Computed values

1. monoclinic As1 Ba3 Br3 P2 Sr3 [No. 8]: r2SCAN+D3(BJ)-ATM formation enthalpy -1.9 eV per atom
2. Ca2AgAu3Ge4 [P-4m2]: r²SCAN formation enthalpy -0.4 eV per atom
3. ZnGaCrO4 [Imma]: r2SCAN+U formation enthalpy -2.2 eV per atom
4. trigonal BaHgCdBr<sub>6</sub> (barium mercury cadmium bromide) [No. 149]: r2SCAN+rVV10 formation enthalpy -1.3 eV per atom
5. orthorhombic Li<sub>2</sub>SnTe<sub>3</sub> (lithium tin telluride) [No. 44]: r²SCAN formation enthalpy -0.7 eV per atom
6. orthorhombic NiPt intermetallic [No. 65]: r²SCAN formation enthalpy 0.0 eV per atom [observed: NiPt (P4/mmm): formation enthalpy = -19 kJ/mol, or -0.096 eV/atom (298 K, calorimetry)]
7. orthorhombic La1 N1 O1 Sr1 [No. 57]: r²SCAN formation enthalpy -2.2 eV per atom
8. trigonal Al5 B1 N4 P2 [No. 156]: PET-MAD-S 1.6 (machine-learned potential) formation enthalpy -1.1 eV per atom
9. Y3Al [P63/mmc]: r²SCAN formation enthalpy -0.2 eV per atom
10. tetragonal Ag2ZnTiTe4 [#82]: r²SCAN formation enthalpy -0.4 eV per atom
11. trigonal C4 Ge2 Hf1 Ti1 [No. 156]: RPA@r2SCAN formation enthalpy 0.2 eV per atom
12. monoclinic RbFe<sub>2</sub>I<sub>8</sub> (rubidium iron iodide) [No. 12]: r2SCAN+U+rVV10 formation enthalpy -0.4 eV per atom